Calculations on Ni2SeBr2 in P63/mmc with r²SCAN+rVV10 yield a cell volume per atom of 20.3 Å3/atom.
Calculations on Co3TaO6 in P1 with r²SCAN+U yield a cell volume per atom of 10.6 Å3/atom.
With r²SCAN+rVV10, we obtain for CdNbBr6 in P312 a cell volume per atom of 30.1 Å3/atom.
With DFT (r2SCAN), we obtain for La3YO4F4 in P-43m a cell volume per atom of 15.1 Å3/atom.
Experimentally, Ba5Cd2Sb4O2 (C2/m) has a volume of 29.47 Å³/atom (200 K, diffraction). With DFT-PBE, we obtain for Ba5Cd2Sb4O2 in C2/m a cell volume per atom of 30.6 Å3/atom.
Calculations on ordered Sc0.5Ga0.5N in R-3m with PET-MAD-S 1.6 (machine-learned potential) yield a cell volume per atom of 10.3 Å3/atom.
Experiment gives Zn (P63/mmc) a volume of 15.21 Å³/atom (diffraction). Calculations on hcp zinc with DFT-PBE yield a cell volume per atom of 15.1 Å3/atom.
Experimentally, Na2S (Fm-3m) at ambient pressure has a volume of 23.39 Å³/atom (diffraction). Calculations on antifluorite Na2S in Fm-3m (at 8 GPa) with PET-MAD-S 1.6 (machine-learned potential) yield a cell volume per atom of 19.1 Å3/atom.
Calculations on CuMnO(PO4) in C2/c with r²SCANh yield a cell volume per atom of 10.8 Å3/atom.
Calculations on Ca3SbCl3 in Pm-3m with DFT-PBEsol yield a cell volume per atom of 29.2 Å3/atom.
With r²SCAN+U, we obtain for tungsten pentoxide in C2/c a cell volume per atom of 11.8 Å3/atom.
Measurements on MgRh (Pm-3m) find a volume of 14.88 Å³/atom (diffraction). Calculations on B2 MgRh with DFT-PBEsol yield a cell volume per atom of 14.7 Å3/atom.
With DFT (r2SCAN), we obtain for YBi3(AsO4)4 in P1 a cell volume per atom of 13.2 Å3/atom.
Calculations on AlBAs2 in R3m with PET-MAD-S 1.6 (machine-learned potential) yield a cell volume per atom of 18.2 Å3/atom.
With DFT-PBEsol, we obtain for ordered Sc0.5Al0.5N in P3m1 (-4.5% isotropic strain within the (0001) plane) a cell volume per atom of 11.7 Å3/atom.
Calculations on L12 titanium trialuminide in Pm-3m with DFT (r2SCAN) yield a cell volume per atom of 15.5 Å3/atom.
When unstrained SiC (F-43m) is measured, the volume is 10.35 Å³/atom (diffraction). Calculations on β-silicon carbide (+1% isotropic strain within the (110) plane) with MEAM (force field) yield a cell volume per atom of 10.5 Å3/atom.
Calculations on Zr5Al4 in P63/mcm with DFT (r2SCAN) yield a cell volume per atom of 19.9 Å3/atom.
With DFT (r2SCAN), we obtain for TaWC2 in P-6m2 a cell volume per atom of 10.9 Å3/atom.
With r²SCAN+rVV10, we obtain for Ba3ReN3 in P63/m a cell volume per atom of 23.4 Å3/atom.
Calculations on MoNi in P21/m with DFT (r2SCAN) yield a cell volume per atom of 12.9 Å3/atom.
With PET-MAD-S 1.6 (machine-learned potential), we obtain for Cu2Al3 in P-3m1 a cell volume per atom of 14.6 Å3/atom.
Calculations on YMgCI in P-3m1 with HSE06+D3 yield a cell volume per atom of 20.6 Å3/atom.
Measurements on NdP (Fm-3m) find a volume of 22.93 Å³/atom (diffraction). With r²SCAN+rVV10, we obtain for NdP in Fm-3m a cell volume per atom of 25.6 Å3/atom.
Measurements on Lu (P63/mmc) at ambient pressure find a volume of 29.69 Å³/atom (diffraction). Calculations on hcp lutetium (P = 1 GPa) with DFT-PBE yield a cell volume per atom of 28.5 Å3/atom.
In the lab, ZnMoO3(TeO3) (P21212) shows a volume of 13.16 Å³/atom (293 K, diffraction). With DFT (r2SCAN), we obtain for ZnMoO3(TeO3) in R3 a cell volume per atom of 14.5 Å3/atom.
With DFT (r2SCAN), we obtain for Ba4Ac2Al9 in R-3m a cell volume per atom of 28.9 Å3/atom.
With DFT-PBEsol, we obtain for MgZr2N3 in C2/m a cell volume per atom of 11.4 Å3/atom.
With DFT (LDA), we obtain for NiCu2Hg in P4/mmm a cell volume per atom of 12.7 Å3/atom.
With DFT (r2SCAN), we obtain for TcIr3PtBe3 in Amm2 a cell volume per atom of 12.1 Å3/atom.
In experiments on unstrained AuCu (P4/mmm), the volume is 14.39 Å³/atom (diffraction). Calculations on L10 AuCu in P4/mmm (+1.5% biaxial strain in the (001) plane) with EAM (force field) yield a cell volume per atom of 14.4 Å3/atom.
As measured, RbAlF4 (P4/mbm) has a volume of 13.75 Å³/atom (diffraction). Calculations on alpha-rubidium tetrafluoroaluminate in P4/mbm with DFT-PBE yield a cell volume per atom of 14.6 Å3/atom.